DFT results

1. a-Si₁₆.₅La₁₄.₂Ta₇.₇O₃₇.₆N₂₄: DFT-HSE06 (remark: a learned potential made the glass) calculated band gap including tail states 3.866 eV
2. Cs₂HfBrCl₅ [I4mm]: r²SCAN+rVV10 energy above the convex hull 2 meV atom⁻¹, cohesive energy (E_coh) 4.14 eV per atom, ρ_calc 4.16 g/cm^3, heat of formation with spin-orbit effects included -2.329 eV per atom
3. MnUF₆·3H₂O [C2/c]: r²SCAN+U magnetization M 0.4 μ_B/atom
4. Nb₁₆InPbSi₆C₈ [P6̄m2]: DFT-r2SCAN ΔH_f -0.5 eV per atom
5. CsV₃Se₂S [P2₁/m]: r²SCAN+D4 ρ_calc 4.66 g/cm^3, energy above the convex hull of competing phases 46 meV atom⁻¹, total DOS at the Fermi energy 0.24 per eV per atom
6. La₄PtN₂Te₂ [C2/m]: r²SCAN+rVV10 energy separation between the two highest valence bands 0.08 eV
7. Cs₂GeOS₂ [C2/m]: r²SCAN+rVV10 V_zz(Ge) 9.89 ×10²¹ V/m², (V_xx − V_yy)/V_zz at the Ge site 0.44, unsigned quadrupole coupling constant (QCC) of Ge 46.9 MHz, highest NQR transition frequency for Ge 7.69 MHz, V_zz(O) -9.37 ×10²¹ V/m², (V_xx − V_yy)/V_zz at the O site 0.87
8. SrIn2As2O7 [R32]: DFT-r2SCAN (remark: signs depend on the cell's orientation) second-order NLO tensor element d11 2.75 pm/V
9. BiScO₄ [P2/c]: DFT-r2SCAN F_vib(50 K) 64 meV atom⁻¹, F_vib(100 K) 63 meV atom⁻¹, F_vib(200 K) 54 meV atom⁻¹, F_vib(298 K) 38 meV atom⁻¹, F_vib(600 K) -48 meV atom⁻¹, F_vib(1000 K) -217 meV atom⁻¹
10. ordered CdS₀.₇₅Se₀.₂₅ [I4/mmm]: PET-MAD-S 1.6 (machine-learned potential) frequency of the lowest Γ-point optical mode (negative values denote imaginary frequencies) 53.80 cm^-1
11. Sc₄RuCuAgGa [R3̄m], 2/2 SL: SevenNet-0 (machine-learned potential) ΔH_f -0.5 eV per atom
12. Hf₄IrGa₃ [Pmm2]: DFT-r2SCAN orbital-resolved DOS at E_F for Hf 5d (eV⁻¹ per Hf atom) 0.66, orbital-resolved DOS at E_F for Ir 5d (eV⁻¹ per Ir atom) 0.29, orbital-resolved DOS at E_F for Ga 4s (eV⁻¹ per Ga atom) 0.008, orbital-resolved DOS at E_F for Ga 4p (eV⁻¹ per Ga atom) 0.19
13. triplite-type Cd₂(PO₄)F: DFT-r2SCAN energy above the convex hull 0.0 meV atom⁻¹, cohesive energy (E_coh) 4.38 eV per atom, ρ_calc 5.33 g/cm^3
14. Ca₂OsO₆ [P4₂/mnm]: DFT-r2SCAN V_zz(Ca) -1.77 ×10²¹ V/m², (V_xx − V_yy)/V_zz at the Ca site 0.61, unsigned quadrupole coupling constant (QCC) of Ca 1.74 MHz, highest NQR transition frequency for Ca 0.359 MHz
15. Bi2Se2Te [R3m], +3% biaxial strain in the (0001) plane: MGGAC calculated bandgap energy 0.7 eV [experiment: unstrained Bi2Se2Te (alloy, R-3m): band gap 0.25 eV (ARPES at 10-80 K)]
16. La₅Ag₂In [I4/mcm]: DFT-r2SCAN 11 component of the elastic stiffness tensor in Voigt notation 62.6 GPa, 12 component of the elastic stiffness tensor in Voigt notation 36.2 GPa, 13 component of the elastic stiffness tensor in Voigt notation 34.0 GPa, 33 component of the elastic stiffness tensor in Voigt notation 45.9 GPa, 44 component of the elastic stiffness tensor in Voigt notation 18.6 GPa, 66 component of the elastic stiffness tensor in Voigt notation 13.1 GPa
17. K2AgSbCl6 [P-1]: r²SCAN+rVV10 energy above the convex hull 27 meV atom⁻¹, cohesive energy (E_coh) 3.07 eV per atom, ρ_calc 3.11 g/cm^3, heat of formation with spin-orbit effects included -1.492 eV per atom
18. Co₂Ni [Pnma]: DFT-PBEsol ΔH_f 0.0 eV per atom
19. Ti₆PdCu [Pm3̄]: DFT-PBEsol frequency of the lowest Γ-point optical mode (negative values denote imaginary frequencies) 143.0 cm^-1
20. BiSbSe₃ [Pnma]: r²SCAN+rVV10 CBM effective mass 0.25 mₑ
21. X2-Dy₂SiO₅, gap: HSE06, wavelength: 589, thickness: 500: an independent-particle absorption spectrum (r²SCAN, shifted to HSE06's gap) (remark: 4f levels left out) calculated absorption onset relative to the band gap 0.19 eV, n(589 nm) 1.80, Δn(589 nm) 0.025
22. ordered Mg₀.₇₅Zn₀.₂₅O [P4̄3m], point defect Li_Zn: DD-RSH-CAM (remark: further charges may be stable) charge-state transition level (-1/0) referenced to the VBM 2.93 eV, charge-state transition level (-1/0) under the CBM 3.56 eV
23. V₂Ni₉Cu [P4/mmm]: DFT-r2SCAN unsigned quadrupole coupling constant (QCC) of Cu 2.10 MHz, highest NQR transition frequency for Cu 1.05 MHz
24. Zr₂FePdSb₂ [I4̄2d]: r²SCAN+SOC valence-band spin splitting 0.00 meV, conduction-band spin splitting 0.00 meV